Simulation summary

- NiAs-type MnSb: r²SCAN cell volume per atom 21.6 Å³ per atom; vs experimental value: volume = 21.57 Å³/atom (diffraction)
- hcp Ru (space group P63/mmc): HSE cell volume per atom 13.2 Å³ per atom; vs experimental value: volume = 13.55 Å³/atom (diffraction)
- Cd3SSeTe (space group Imm2, #44): GGA-PBEsol cell volume per atom 28.9 Å³ per atom
- Al4Au4TiZr3 (space group C2/m, #12): PET-OMat-S (machine-learned potential) cell volume per atom 18.0 Å³ per atom
- Cd3ZnPt2Pd6 (space group I4mm, #107): r2SCAN+SOC cell volume per atom 15.7 Å³ per atom
- Ga2AgZr (space group P4/mmm, #123), pressure: 1.5 GPa: PET-MAD-S 1.6 (machine-learned potential) cell volume per atom 17.2 Å³ per atom
- alpha-BaHfP2O8: HSE cell volume per atom 15.1 Å³ per atom
- MoTiSi2C4 (space group P3m1, #156): PET-OMat-S (machine-learned potential) cell volume per atom 11.8 Å³ per atom
- C15 Ir2Pu: r²SCAN cell volume per atom 18.0 Å³ per atom; vs experimental value: volume = 17.66 Å³/atom (diffraction)
- Cu2AsO4 (space group P-1): r²SCAN cell volume per atom 12.6 Å³ per atom
- Zn2As (space group P4/nmm): GGA-PBEsol cell volume per atom 16.5 Å³ per atom
- PbSrTl2Br6 (space group R3, #146): SevenNet-l3i5 (machine-learned potential) cell volume per atom 40.6 Å³ per atom